Simulation summary

MnFePt2Ni2 [P2] | DFT (PBEsol) | mean atomic volume: 12.4 A^3/atom
wurtzite HgTe | DFT (PBEsol) | mean atomic volume: 34.5 A^3/atom [lab value: HgTe (F-43m): volume = 33.70 Å³/atom (diffraction)]
VFe3 [Fm-3m] | r2SCAN meta-GGA | mean atomic volume: 12.1 A^3/atom
Bi14 Rh3 [Fddd] | r2SCAN+rVV10 | mean atomic volume: 28.1 A^3/atom